Simulation summary

Within r²SCAN, Ru₂Si₂SrY (P4mm, tetragonal) is found to have a L* (CIELAB colour) of 70, a CIELAB a* of -1, a yellowness (b*) of 4 and a colour coordinate C* (CIELAB) of 4.

Within r²SCAN, Ca₂IrO₆Y (P2₁/c, monoclinic) is found to have a PDOS(EF) of calcium 3d orbitals per eV per atom of Ca of 0.032, a PDOS(EF) of yttrium 4d orbitals per eV per atom of Y of 0.084, a PDOS(EF) of iridium 5d orbitals per eV per atom of Ir of 1.59 and a PDOS(EF) of oxygen 2p orbitals per eV per atom of O of 0.17.

Electrons in BaAl2Se4 (Cccm) was studied in HSE06 with spin–orbit coupling, where its maximum S²σ/τ at room temperature for abs(S) ≥ 100 μV/K equals 3.1 ×10¹⁰ W/(m K² s).

HfO₄Sn (Cmmm, orthorhombic) (temperature: 300, mass of: Sn, mass: 178.5) was studied in Boltzmann equation in PET-MAD, on a structure that the potential relaxed and DFT didn't, with Sn's mass set to 178.5, where its direction-averaged lattice thermal conductivity κ_lat at room temperature from the phonon BTE with a machine learning potential and one element's atomic mass altered equals 33.59 W/mK, its κL along the highest-κL direction with one element's mass modified (BTE, MLIP, 300 K) equals 44.26 W/mK, its smallest principal value of the MLIP-based BTE lattice thermal conductivity tensor at room temperature with the mass of one element artificially altered equals 27.71 W/mK, its κL,max/κL,min at room temperature with the mass of one element altered (MLIP, BTE) equals 1.60, its mean lattice thermal conductivity κl at room temperature from Boltzmann transport using an ML potential, with all elements monoisotopic and one assigned a different mass equals 34.62 W/mK and its mean frequency-normalised phonon broadening at room temperature from Boltzmann transport using an ML force field with one element's atomic mass artificially changed equals 1.03 %.

Within r²SCAN, CuFSeSn (P4/nmm, tetragonal) is found to have a zz component of the Se electric-field-gradient tensor in its principal axis system of 1.07 ×10²¹ V/m², an EFG asymmetry (Se) of 0.00, a zz component of the F electric-field-gradient tensor in its principal axis system of 1.00 ×10²¹ V/m² and an EFG asymmetry (F) of 0.00.

InIr₂Mg₂Sc₅ (P4/mbm, tetragonal) was studied in r²SCAN, where its L* (CIELAB colour) equals 75, its CIELAB a* equals 0.00, its yellowness (b*) equals 3 and its colour coordinate C* (CIELAB) equals 3.

BiCu₅S₄ (Pmmn, orthorhombic) was studied in r²SCAN, where its energy above the convex hull equals 98 meV per atom, its cohesion energy equals 3.54 eV atom⁻¹, its D_calc equals 5.87 g/cc and its ΔHf (incl. SOC) equals -0.160 eV atom⁻¹.

Within r2SCAN+rVV10 and r2SCAN, AuBS₂ (C2/c, monoclinic) is found to have a Fröhlich α (electrons) of 0.287, a conduction-band polaron binding energy of 16 meV, a hole–LO-phonon Fröhlich coupling αh of 0.187, a binding energy of the hole polaron of 10 meV, a polaron-renormalized hole effective mass of 0.70 m0 and a mean energy of the longitudinal polar phonons of 56 meV.

Within r2SCAN+rVV10, amorphous (Al₂O₃)₀.₆₆₇(MgO)₀.₂₃₃(SrO)₀.₁ (remark: a learned potential made the glass) is found to have an optical dielectric constant of 2.80 and a zero-frequency dielectric constant of 9.87.

A random solid solution of CdSi₀.₃₆₇Sn₀.₆₃₃P₂ (I-42d, tetragonal) was studied in HSE, where its calculated band gap including spin-orbit coupling equals 1.68 eV.

CN₂Zr₃ (P-3m1, trigonal) was studied in r²SCAN, where its formation energy per atom equals -1.66 eV atom⁻¹.

Within r²SCAN, Al₆LaY₂ (P6/mmm, hexagonal) is found to have a L* (CIELAB colour) of 79, a CIELAB a* of -1, a yellowness (b*) of -1 and a colour coordinate C* (CIELAB) of 1.

Within r2SCAN+rVV10, C11H12N2O4S (P-1) is found to have a calculated direct gap Eg^dir of 2.95 eV.

Cl₈CsMn₂Sn (P-3, trigonal) was studied in r2SCAN+U+rVV10, where its atomic volume equals 27.9 Å³ per atom.

Within LDA (VWN), simple cubic Bi (Pm-3m) is found to have a density of electronic states g(E) within roughly 0.2 eV on either side of the Fermi level of 0.559 states/eV per atom and a Fermi-surface average of vF of 16.61 10⁵ m/s.

wurtzite carborundum (+0.75% biaxial strain parallel to (11-20)) was studied in r²SCAN (remark: without LO-TO splitting), where its maximum zone-center phonon frequency (no LO-TO splitting) equals 832 cm⁻¹. In the lab, unstrained SiC (3-layer polytype, F-43m) shows a highest zone-centre phonon of 795 cm⁻¹ (Raman).

LaNi₂Rh (R-3m, rhombohedral) was studied in r²SCAN, where its magnetization M equals 0.24 Bohr magnetons per atom.

Within r²SCAN, Cu₈LaSc₃ (P3m1, trigonal) is found to have an electron occupation of the 3d subshell per copper atom of 9.7 and an occupied Cu 3d band centre relative to EF of -3.21 eV.

Ca₃Ge₂In₃Rh (P-62m, hexagonal) was studied in r²SCAN, where its ⟨ε2^inter⟩ (800–2500 nm) equals 20.

Bi12FeO20 (I222) (at 300 K) was studied in r2SCAN+U, where its 50% thermal conductivity accumulation frequency equals 27 cm⁻¹ and its 90% thermal conductivity accumulation frequency equals 264 cm⁻¹.

Within r²SCAN, omega-titanium is found to have an absorptive part of the interband relative permittivity at 0.5 eV of 85, an absorptive part of the interband relative permittivity at 0.75 eV of 47, an absorptive part of the interband relative permittivity at 1 eV of 35, an absorptive part of the interband relative permittivity at 1.25 eV of 31, an absorptive part of the interband relative permittivity at 1.5 eV of 26 and an absorptive part of the interband relative permittivity at 2 eV of 28.

Within r2SCAN+U, Cu₂F₈RbSn (P-1, triclinic) is found to have an absolute value of the spin moment μS at the Cu site (SOC included) of 0.41 Bohr magnetons and a total spin mag. moment incl. SO coupling of 0.99 μB per formula unit.

Pt₂SnTi (Cmcm, orthorhombic) was studied in r²SCAN, where its density of states at the Fermi level equals 0.47 per eV per atom.

Within r²SCAN, Fe₃Pt₂ (P4/mmm, tetragonal) is found to have a spontaneous magnetization of 1.72 T and a spin polarization of the density of states at the Fermi level of -60 %.

Within r2SCAN+rVV10, cubic TaC(100)/cubic NbC(100) is found to have an ideal work of separation of 3.81 J m⁻², a shortest interatomic distance across the interface of 2.22 Å and a CPD of -0.0837 eV.

BaCdP2O7 (P-1) was studied in r²SCAN, where its Fröhlich α (electrons) equals 3.44, its conduction-band polaron binding energy equals 155 meV, its polaron mass for electrons equals 1.2 m0, its hole–LO-phonon Fröhlich coupling αh equals 11.7 and its mean energy of the longitudinal polar phonons equals 43 meV.

Al₂Ca₆Mg₅O₃₆Si₁₁ (P1, triclinic) was studied in r²SCAN, where its electron effective mass mn* (density of states) equals 0.46 m0, its CB effective density of states at room temperature equals 7.9e+18 cm^-3, its energy difference between the first and second conduction bands equals 0.59 eV, its hole effective mass equals 30 m0, its hole density-of-states effective mass equals 12 m0 and its effective density of states at the valence band edge at room temperature equals 1.1e+21 cm^-3.

γ-Cu₅Zn₈ was studied in r²SCAN, where its Tc (μ* = 0.10) equals 0.00 K and its Tc (μ* = 0.16) equals 0.00 K.

GeInPSi (Pmn2₁, orthorhombic) was studied in DD-RSH-CAM with spin-orbit coupling, where its calculated band-gap energy equals 1.14 eV.

Cs2Th2S5 (Cmce) was studied in r2SCAN+rVV10 shifted to the HSE06 gap, where its refractive index n (λ → ∞) equals 2.37, its optical permittivity ε_opt equals 5.63, its refractive index at a wavelength of 589 nm equals 2.53, its long-wavelength refractive-index anisotropy equals 0.187, its birefringence Δn at 589 nm equals 0.259 and its photon energy hν at the 1 per micron onset of direct absorption equals 3.05 eV.

HfPtS₄ (P-3m1, trigonal) was studied in DFT-LDA, where its minimum optical phonon frequency ω_min at the Γ point (imaginary modes negative) equals 32.52 cm⁻¹.

Within HSE, C14H11KO4 (C2/c) is found to have a calculated band-gap energy of 4.46 eV.